First-principles data

Task: estimate the r2SCAN+SOC result for rhombohedral Li7TaO6 (R3, #146) ((11-20)-plane biaxial strain: -0.75%).
Answer: volume 9 Å³ per atom

In experiments on ZnV2O6 (C2), the volume is 11.07 Å³/atom (diffraction).
Task: estimate the r2SCAN+U result for trigonal ZnV2O6 (P-3, #147).
Answer: volume 10 Å³ per atom

In the lab, Ca2CoO3 (Cm) shows a volume of 19.71 Å³/atom (diffraction).
Task: estimate the BEEF-vdW result for orthorhombic Ca2CoO3 (Immm, #71).
Answer: volume 13 Å³ per atom

Q: What does EAM (force field) give for Pt2Pd2Co3Ni (C2/m)?
A: The volume is 13 Å³ per atom.

Q: What does r²SCAN give for hexagonal Y3IrPdAgIn3 (P-6, #174)?
A: The volume is 22 Å³ per atom.

Task: estimate the r²SCAN result for Ti7As4 (C2/m).
Answer: volume 16 Å³ per atom

Q: What does r2SCAN+U give for rhombohedral Na2CdMnCl6 (R3, #146)?
A: The volume is 24 Å³ per atom.

Q: What does PET-OMAD-S (machine-learned potential) give for HfSn2 (I4/mmm)?
A: The volume is 22 Å³ per atom.

Q: What does r2SCAN+rVV10 give for monoclinic Cs2LiAcBr6 (P21/c, #14)?
A: The volume is 36 Å³ per atom.

Q: What does HSE give for tetragonal HfFeNiSi2 (I-4m2, #119) (-0.8% [001] uniaxial strain)?
A: The volume is 13 Å³ per atom.

Task: estimate the r²SCAN result for triclinic Sc2Hf5Ti2N10 (P-1, #2).
Answer: volume 12 Å³ per atom

Q: What does r²SCAN give for monoclinic Mn3CH (C2, #5)?
A: The volume is 9 Å³ per atom.

Experimentally, SrZn5 (Pnma) has a volume of 19.59 Å³/atom (diffraction).
Task: estimate the r²SCAN result for orthorhombic SrZn5 (Pnma, #62).
Answer: volume 19 Å³ per atom

Task: estimate the r2SCAN+rVV10 result for trigonal KCaHoBr6 (P-31c, #163).
Answer: volume 35 Å³ per atom

Q: What does GGA-PBEsol give for MgAu2SiS2Se2 (C2)?
A: The volume is 22 Å³ per atom.

Task: estimate the r²SCAN result for rhombohedral Cu3Au3Ga2 (R32, #155).
Answer: volume 15 Å³ per atom